Calculated properties

According to r²SCAN+U, monoclinic Rb2UI2Br4 (C2/m, #12) has an energy above the hull (EAH) of 6 meV atom⁻¹ and a ρ of 4.38 g/cm³.
According to r²SCAN, monoclinic Pd3Pt4Cu (C2/m, #12) has a V_zz(Cu) of -0.70 ×10²¹ V/m², a Cu quadrupolar asymmetry parameter η_Q of 0.88, a magnitude of the Cu quadrupole coupling constant of 3.70 MHz and a highest-frequency Cu NQR line of 2.08 MHz.
According to r²SCAN, NiAu2Zn2 (C2/m) has a ρλ along the worst axis of 9.49 ×10⁻¹⁶ Ω m².
At the r²SCAN level, tetragonal Mg4CdIn3 (P4/mmm, #123) shows a width of the photon-energy range with hyperbolic dispersion of 0.00 eV and an interband ε_2 averaged over 800–2500 nm of 23.
According to r²SCAN, alpha-PbO2-type SnO2 (temperature: 300 K) has a phonon thermal conductivity (κ_ph) of 28 W/(m·K), a κ_L (isotopically pure) of 29 W/(m·K), a lattice thermal conductivity κ_L for 100 nm grains of 14 W/(m·K), a lattice component of thermal diffusivity of 11 mm²/s, a C_V of 2.58 MJ/(m³ K) and a heat-capacity-weighted relative anharmonic linewidth (% of phonon frequency) of 0.70. In experiments on SnO2 (P42/mnm), the thermal conductivity is 30.3 W/(m K) (ceramic, 311 K, 98% SnO2, bulk density 6.62 g/cm3).
According to r²SCAN, VRu2Ir6 (C2/m) has an interband part of Im ε(ω) at a photon energy of 3 eV of 24 and an interband part of Im ε(ω) at a photon energy of 5 eV of 8.1.
According to r²SCAN, trigonal Sc3N2 (P-3m1, #164) (treated as non-magnetic) has an average volume per atom of 14 Å3/atom.
At the r²SCAN level, hexagonal PtHg (P6/mmm, #191) shows a computed electronic band gap of 0.0 eV.
At the HSE06 level, F incorporated on the O sublattice in orthorhombic Sr2LaGaO5 (Fmmm, #69) (crystallographic site 8e, x/a = 0.25, y/b = 0.25, z/c = 0) shows an E(+1/-1) - E_VBM of 4.12 eV and an E_CBM - E(+1/-1) of 0.87 eV.
At the HSE06 level, trigonal TiHfPtSe6 (P312, #149) shows a computed electronic band gap of 0.9 eV.
According to LAK, tetragonal BAl4As4Sb (I-4m2, #119) has a ΔH_f of -0.2 eV atom⁻¹.
At the r²SCAN level, monoclinic K2ZrF6 (C2/c, #15) shows an average volume per atom of 14 Å3/atom. Measurements on it find a volume of 14.49 Å³/atom (295 K, diffraction).
According to rVV10, triclinic Al4Se4BrClI2 (P1, #1) has an average volume per atom of 30 Å3/atom.
At the r²SCAN level, LaCuO3 (Ama2) (remark: signs depend on the cell's orientation) shows a r51 (ionic) of 0.65 pm/V, a r33 (ionic) of -1.50 pm/V, a r13 (ionic) of -0.82 pm/V, a r42 (ionic) of 0.70 pm/V and a r23 (ionic) of -0.25 pm/V.
According to SevenNet-0 (machine-learned potential), trigonal Pt2Cu4Al9 (P-3m1, #164) has a shear modulus (VRH average) of 23.88 GPa, a Hill Young's modulus E_H of 67.09 GPa, a single-crystal elastic constant C11 of 152.2 GPa, a single-crystal elastic constant C12 of 104.0 GPa, a single-crystal elastic constant C13 of 90.47 GPa and a single-crystal elastic constant C33 of 187.2 GPa.
According to optB88-vdW, akimotoite (MgSiO3) (R-3) has an average volume per atom of 9 Å3/atom. In the lab, it shows a volume of 8.75 Å³/atom (diffraction).
At the HSE06 level, cubic Ca3LaAs3 (P213, #198) shows a computed electronic band gap of 1.7 eV.
According to r²SCAN, rhombohedral Ag8SeCl6 (R-3, #148) has an energy separation between the two highest valence bands of 0.07 eV.
At the r²SCAN level, monoclinic La2MgIr2 (C2/c, #15) shows an interband part of Im ε(ω) at a photon energy of 3 eV of 17 and an interband part of Im ε(ω) at a photon energy of 5 eV of 8.4.
At the r²SCAN level, cubic LiThCu4(211) (F-43m, #216) shows a surface energy σ of 1.4 J/m2.
At the PBEsol+DMFT level, Cu3Ni (Pm-3m) shows a largest paramagnetic-state d-shell local moment at long times of 0.155 μ_B, a largest unscreened (instantaneous) d-shell local moment of 0.954 μ_B and a ratio of the quasiparticle effective mass to the band mass of 1.300.
At the r²SCAN level, C40 NbSi2 (P6222, #180) shows a resistivity temperature coefficient α at 300 K of 0.41 % per K, a specific electrical resistance at 77 K of 2.5 μΩ cm, a resistivity of a 8 nm nanowire along the most favorable of the three axes at 300 K of 34 μΩ cm, a current-weighted electron mean free path at 300 K of 8.1 nm, a τ_Drude (300 K) of 13 fs and a Wiedemann–Franz estimate of κ_e at T = 300 K of 24 W/(m·K).
At the r²SCAN level, tetragonal Mg5HfPd4 (P4/mmm, #123) shows a Fermi-level density of states g(E_F) in the presence of SOC of 0.42 per eV per atom.
At the HSE06 level, trigonal Zn2STe (P3m1, #156) ((11-20) in-plane biaxial strain of +1.2%) shows a lowest optical phonon frequency at Γ (imaginary shown as negative) of 30.14 cm^-1.
At the r²SCAN+rVV10 level, trigonal Li2PuBr6 (P-31m, #162) shows a nearest-neighbour bond length d(Li–Br) of 2.74 Å and a nearest-neighbour bond length d(Pu–Br) of 2.76 Å.
According to r²SCAN+rVV10, CsLa2AgSe4 (Cmcm) has an a-axis hole effective mass of 0.77 m_0, a m_h* along c of 2.2 m_0 and a m_h* (∥ b) of 3.7 m_0.
At the r²SCAN level, hexagonal Mg6AgAu (P-6m2, #187) shows a Fermi-level density of states g(E_F) in the presence of SOC of 0.29 per eV per atom.
According to r²SCAN, against HSE06's band edges, Ge on O's site in CdGaON (Pca21) has a defect luminescence band maximum of 0.21 eV and a classical capture barrier of 0.02 eV.
At the r²SCAN+rVV10 level, Rb2SnSeS2 (C2/m) shows a ΔH_f of -1.1 eV atom⁻¹.
At the r²SCAN level, trigonal KTlZrF6 (P-31c, #163) shows a m_h* (ab plane) of 2.0 m_0 and a m_h* along c of 1.6 m_0.
According to r²SCAN, tetragonal Mg5Zn2Sn (I4/mcm, #140) has a mean atoms-in-molecules (AIM) basin volume for Mg of 8.3 Å3, a mean atoms-in-molecules (AIM) basin volume for Zn of 35.7 Å3 and a mean atoms-in-molecules (AIM) basin volume for Sn of 54.1 Å3.
According to r²SCAN, monoclinic Sr2Cu2Ga3 (C2/m, #12) has a V_zz(Sr) of 8.27 ×10²¹ V/m², a Sr quadrupolar asymmetry parameter η_Q of 0.91, a magnitude of the Sr quadrupole coupling constant of 61.0 MHz, a highest-frequency Sr NQR line of 9.45 MHz, a V_zz(Cu) of 2.46 ×10²¹ V/m² and a Cu quadrupolar asymmetry parameter η_Q of 0.16.